First-principles data

At the r2SCAN+rVV10 level, beta-dirubidium oxalate shows a position of the hole polaron level relative to the valence band edge of 3.17 eV and a STH binding energy of 1.25 eV.
According to r²SCAN, orthorhombic TaCoNiRh [Pmmm] has a distance between the nearest nickel and rhodium atoms of 2.61 Å and a distance between the nearest tantalum and cobalt atoms of 2.61 Å.
At the r²SCAN level, Li6BeZrF12 [I41/amd] shows a mean net atomic charge of Li from Bader analysis of 0.92 e, a mean net atomic charge of Be from Bader analysis of 1.78 e, a mean net atomic charge of Zr from Bader analysis of 2.89 e and a mean net atomic charge of F from Bader analysis of -0.85 e.
At the HSE level, rhombohedral copper(I) ferrite (temperature: 300) shows a proportion of heat-carrying phonon scattering due to 4-phonon interactions at 300 K (Peierls-Boltzmann equation, HSE06 hybrid functional) of 11.0 % and a thermal-conductivity-weighted median phonon mean free path at 300 K from HSE06 BTE calculations of 125.9 nm.
At the r²SCAN level, hexagonal ZrPtAl [P-62c] shows an a-axis plasma energy of 1.2 eV and a plasma energy along the c axis of 3.3 eV.
At the r²SCAN level, zinc-blende AlP [F-43m] shows a B0 of 90 GPa. In experiments on it, the bulk modulus is 95 GPa.
According to r2SCAN+rVV10, orthorhombic La2CuScTe5 [Cmc21] has an occupied Sc 3d band centre relative to the VBM of -2.52 eV, a number of electrons in occupied 5s states per Te atom of 1.7, an occupied Te 5s band centre relative to the VBM of -11.19 eV, a number of electrons in occupied 5p states per Te atom of 4.5 and an occupied Te 5p band centre relative to the VBM of -2.82 eV.
At the r2SCAN+rVV10 level, rhombohedral GaAlSb2 [R3m] (at 600 K) shows a lattice component of thermal conductivity (κl) of 17 W/m-K, a phonon thermal conductivity of the isotopically pure crystal of 17 W/m-K, a lattice thermal conductivity at a grain size of 100 nm of 6.3 W/m-K, a lattice contribution to the thermal diffusivity of 12 mm²/s, a constant-volume heat capacity of 1.41 MJ/(m³ K) and a heat-capacity-weighted anharmonic phonon linewidth as a percentage of frequency of 1.1.
According to r²SCAN, CoRh4Ga5 [P4/mmm] has a number of electrons in occupied 4p states per Ga atom of 2.1 and an occupied Ga 4p band centre relative to EF of -4.79 eV.
According to SevenNet-0+D3(BJ) (machine-learned potential), monoclinic In3GaSe3S [Cm] has a minimum optical phonon frequency ω_min at the Γ point (imaginary modes negative) of 31.84 cm⁻¹.
According to HSE06+SOC, n-type carriers in triclinic KAlH4P4O14 [P-1] has a Seebeck coefficient at 600 K and a carrier concentration of 1e+18 cm⁻³ of -499 μV K⁻¹, a Seebeck coefficient at 600 K and a carrier concentration of 1e+19 cm⁻³ of -303 μV K⁻¹ and a Seebeck coefficient at 600 K and a carrier concentration of 1e+20 cm⁻³ of -128 μV K⁻¹.
At the r2SCAN+rVV10 with HSE06 band edges level, a Se-on-As antisite in cubic SiAs4Se8 [F-43m] (in the growth that favours it most) shows a defect formation enthalpy with the Fermi energy at midgap of 0.98 eV.
At the r²SCAN level, monoclinic YbFeGe [C2/m] shows a number of electrons in occupied 4s states per Ge atom of 1.3, an occupied Ge 4s band centre relative to EF of -9.00 eV, a number of electrons in occupied 4p states per Ge atom of 3.1 and an occupied Ge 4p band centre relative to EF of -3.01 eV.
According to r2SCAN+U, monoclinic Pu2Br3F2 [C2/m] has a μ0M of 0.69 T.
According to r²SCAN, the (110) surface of Ca17CuMo6O35F [P1] has a surface energy γ of 0.91 J m⁻².
At the HSE level, a neutral interstitial H atom in hexagonal WMo2Se2Te4 [P-6m2] (36-atom cell) shows a calculated widest gap in the density of states around EF of 0.705 eV, a calculated gap between the highest occupied and lowest unoccupied levels of 0.000 eV and a maximum atom-resolved spin moment of 0.533 μB.
According to r²SCAN, the (130) face of orthorhombic ScAlGe [Cmcm] (top layer Ge, then Sc) has a Ge surface-atom displacement along the outward normal, referenced to the slab center of 0.05 Å.
At the r2SCAN+rVV10 level, monoclinic Tl2Cu2Hf3Se8 [C2/m] shows an energy above the hull (EAH) of 0.0 meV atom⁻¹, a cohesive energy (E_coh) of 4.75 eV atom⁻¹, a density of 7.86 g cm⁻³ and a formation energy with SOC of -1.087 eV atom⁻¹.
At the r²SCAN level, hexagonal Sr2Cu6As3 [P-62m] shows a Vzz at the Sr nucleus of -0.35 ×10²¹ V/m², an electric field gradient asymmetry η at the strontium nucleus of 0.00, a size of the Sr NMR quadrupolar coupling CQ of 2.57 MHz, a position of the highest-frequency peak in the strontium NQR spectrum of 0.428 MHz, a Vzz at the As nucleus of 5.55 ×10²¹ V/m² and an electric field gradient asymmetry η at the arsenic nucleus of 0.20.
According to r2SCAN+rVV10, C8H11ClCuN2O3S [P-1] has a volume of 9.5 Å3/atom.
At the PBE0 level, SrAgSCl [P4/nmm] (+2.4% uniaxial strain along [001]) shows a calculated direct gap Eg,dir of 2.868 eV.
At the r²SCAN level, TlP5 [Pmc21] (remark: signs depend on the cell's orientation) shows a piezoelectric strain coefficient d15 of -1.9 pC/N, a piezoelectric strain coefficient d24 of 12.5 pC/N, a piezoelectric strain coefficient d31 of 0.6 pC/N, a piezoelectric strain coefficient d32 of 6.5 pC/N and a piezoelectric strain coefficient d33 of -7.2 pC/N.
According to HSE06+SOC, mobile holes (h⁺) in rhombohedral Cs4CdSb2Cl12 [R-3m] has a Seebeck coefficient at 300 K and a carrier concentration of 1e+18 cm⁻³ of 645 μV K⁻¹, a Seebeck coefficient at 300 K and a carrier concentration of 1e+19 cm⁻³ of 447 μV K⁻¹, a Seebeck coefficient at 300 K and a carrier concentration of 1e+20 cm⁻³ of 250 μV K⁻¹ and a Seebeck coefficient at 300 K and a carrier concentration of 1e+21 cm⁻³ of 55 μV K⁻¹.
At the GW (G0W0 from PBE) level, MgZrIrTl [F-43m] shows a calculated band-gap energy of 0.92 eV.
According to r²SCAN, orthorhombic Ho2Ir2Zn [Immm] has a G-modulus of 45 GPa and a Young's modulus (Y) of 121 GPa.
At the r2SCAN+U level, trigonal HfTaMoO6 [P-31c] shows a mean net atomic charge of Hf from Bader analysis of 2.69 e, a mean net atomic charge of Ta from Bader analysis of 2.99 e, a mean net atomic charge of Mo from Bader analysis of 2.08 e and a mean net atomic charge of O from Bader analysis of -1.29 e.
At the PBE+D3 level, eulytite (bismuth orthosilicate) shows a volume of 14.5 Å3/atom. As measured, Bi4Si3O12 (I-43d) has a volume of 14.32 Å³/atom (diffraction).
According to DFT-LDA, Pt2S2SeTe [Pm] (remark: doubtful: it includes the strain energy of another functional's geometry) has an enthalpy of formation of -0.44 eV atom⁻¹.
According to HSE, Sr2Se3 [I41md] (at 2 GPa) has a volume of 27.1 Å3/atom.
According to r2SCAN+rVV10, Li2CeAcTe4 [P2/m] has a distance between the nearest lithium and tellurium atoms of 3.07 Å, a distance between the nearest cerium and tellurium atoms of 3.20 Å and a distance between the nearest actinium and tellurium atoms of 3.29 Å.
According to r²SCAN, Hf2ZrNi4P4 [Pm] has a Vzz at the Zr nucleus of 6.18 ×10²¹ V/m², an electric field gradient asymmetry η at the zirconium nucleus of 0.83, a size of the Zr NMR quadrupolar coupling CQ of 26.3 MHz and a position of the highest-frequency peak in the zirconium NQR spectrum of 7.15 MHz.
At the r²SCAN level, DyAsSe [Pnma] shows a 1D u_rms(Dy) at 0 K of 0.033 Å, a 1D u_rms(As) at 0 K of 0.042 Å and a 1D u_rms(Se) at 0 K of 0.039 Å.